EuPaAs2 in R-3m by r2SCAN+rVV10 → maximum ρλ over the transport axes 63.8 ×10⁻¹⁶ Ω m²
GaSeCl in Pnnm, orthorhombic by HSE06+D3 → calculated band-gap energy 3.76 eV
Cu₂O(SeO₃)₂ in Pba2, orthorhombic by r2SCAN+rVV10 → G 29.2 GPa, modulus of elasticity 72.4 GPa, lateral contraction ratio ν 0.24, ρ 4.93 g/cm3, bulk modulus −V(∂P/∂V) 36.4 GPa, universal elastic anisotropy index 3.9
SrAg(SeO₃)₂ in C2/c, monoclinic, evaluated at temperature T = 600 K by DFT-r2SCAN → median phonon mean free path for heat conduction 6.0 nm, median phonon group velocity (heat-carrying modes) 1.9 km s⁻¹, median phonon scattering time for heat-carrying modes 2.7 ps
sodium terbium oxide NaTbO₂ in I4₁/amd, tetragonal, +1% (001) biaxial strain, out-of-plane dimension fixed by DFT-PBEsol → lowest zone-center optical phonon frequency (negative if imaginary) 81.51 cm⁻¹
orthorhombic PrBO₃, evaluated at temperature T = 300 K by DFT-r2SCAN → lattice thermal conductivity κ_L 4.2 W/(m K), phonon thermal conductivity of the isotopically pure crystal 4.6 W/(m K), lattice thermal conductivity at a grain size of 100 nm 3.2 W/(m K), phonon thermal diffusivity 1.8 mm²/s, volumetric heat capacity at constant volume 2.29 MJ/(m³ K), heat-capacity-weighted relative anharmonic linewidth (% of phonon frequency) 2.5
TlLa₂SbO₇ in Imma, orthorhombic by DFT-r2SCAN → energy above the hull (EAH) 0.0 meV/atom, cohesion energy 5.42 eV atom⁻¹, ρ 7.40 g/cm3, formation energy per atom including spin-orbit coupling -2.466 eV atom⁻¹
CaYIr2Ge4 in Immm by DFT-r2SCAN → elastic modulus c44 59.6 GPa, elastic modulus c55 30.9 GPa, elastic modulus c66 53.7 GPa
ytterbium rhodium germanide Yb₅Rh₄Ge₁₀ in P4/mbm, tetragonal by DFT-r2SCAN → mean atoms-in-molecules (AIM) basin volume for Yb 15.7 Å^3, mean atoms-in-molecules (AIM) basin volume for Rh 20.1 Å^3, mean atoms-in-molecules (AIM) basin volume for Ge 20.1 Å^3
Mg₃TeO₆ in R-3, rhombohedral, Va_Te defect, Wyckoff position 3b at (0, 0, 0.5), most favourable chemical potential limit for the defect by r2SCAN with HSE06 band edges → E_form at the VBM (q = +4) 4.15 eV, E_form at the VBM (q = +3) 4.20 eV, E_form at the VBM (q = +2) 5.57 eV, E_form at the VBM (q = +1) 7.71 eV, E_form at the VBM (q = -1) 12.27 eV, E_form at the VBM (q = -3) 18.12 eV
strontium manganese iridium oxide Sr₂MnIrO₆ in I4/m, tetragonal by r2SCAN+U → largest on-site spin moment (sphere-integrated) 3.35 μ_B
sodium bismuth cobalt fluoride NaBiCoF₆ in P-31c, trigonal by r2SCAN+U → magnitude of m_s(Co) with SOC 2.65 μ_B
Mg6CdZnO8 in P4/mmm, holes by HSE06 + SOC → Seebeck coefficient at 300 K and a carrier concentration of 1e+18 cm⁻³ 511 uV/K, Seebeck coefficient at 300 K and a carrier concentration of 1e+19 cm⁻³ 313 uV/K, Seebeck coefficient at 300 K and a carrier concentration of 1e+20 cm⁻³ 119 uV/K, Seebeck coefficient at 300 K and a carrier concentration of 1e+21 cm⁻³ 16 uV/K
ZnSiAs₂ in R3m, rhombohedral, biaxial ε_∥ = +2%, (11-20) plane by WC → density of states within about 0.2 eV of the Fermi energy 0.154 states/eV per atom, mean Fermi velocity ⟨v_F⟩ 4.339 10⁵ m/s
Cs₆Po₂O in P-3m1, trigonal by r2SCAN+rVV10 → principal component of the electric field gradient at the oxygen site 1.59 ×10²¹ V/m², EFG asymmetry parameter η at the O site 0.00, O NQCC (absolute value) 0.983 MHz, highest O NQR frequency 0.295 MHz
orthorhombic CaZrO3 in Pnma, electrons by HSE06 + SOC → Seebeck coefficient at 900 K and a carrier concentration of 1e+18 cm⁻³ -723 uV/K, Seebeck coefficient at 900 K and a carrier concentration of 1e+19 cm⁻³ -525 uV/K, Seebeck coefficient at 900 K and a carrier concentration of 1e+20 cm⁻³ -335 uV/K, Seebeck coefficient at 900 K and a carrier concentration of 1e+21 cm⁻³ -175 uV/K
lithium cobalt fluoride Li₄CoF₇ in Imm2, orthorhombic by DFT-HSE06 → calculated smallest valence-to-conduction band separation at the same k-point 4.15 eV
AgBiSeS in P63mc by r2SCAN+rVV10 → calculated direct gap E_g,dir with spin-orbit coupling included 0.73 eV
Ti₂VPt intermetallic in Ama2, orthorhombic by DFT-r2SCAN → g(E_F) 0.81 per eV per atom
Y₃In₂Al intermetallic in Cmmm, orthorhombic by DFT-r2SCAN → 3p orbital population per Al atom (occupied states) 2.2, Al 3p-band center vs. E_F (occupied states) -2.17 eV
zinc manganese hafnium sulfide ZnMnHfS₄ in Imma, orthorhombic by DFT-r2SCAN → Zn-3d N(E_F) per eV per Zn atom 0.001, Mn-3d N(E_F) per eV per Mn atom 0.072, Hf-5d N(E_F) per eV per Hf atom 0.064, S-3p N(E_F) per eV per S atom 0.030
cubic perovskite BaZrO₃ by DFT-HSE06 → K_HSE06 165 GPa, shear modulus (HSE06) 102 GPa, Young's modulus E from the HSE06 hybrid functional 253 GPa [experiment: shear modulus = 103 GPa (cubic perovskite), Young's modulus = 240.5 GPa (polycrystal, 96% dense, 298 K)]
Bi₃Se₂S₂Cl in C2/m, monoclinic by r2SCAN shifted to the HSE06 gap + SOC → n_∞ 4.04, ion-clamped dielectric constant 16.3, index of refraction n for 589 nm light 4.63, static electronic birefringence 0.360, Δn at 589 nm 1.257, direct-transition absorption onset at α = 1 × 10⁴ cm⁻¹ 0.73 eV
SrGaAlSe4 in P4/nbm, neutral Al vacancy, Al-rich by r2SCAN+rVV10 → formation enthalpy 5.09 eV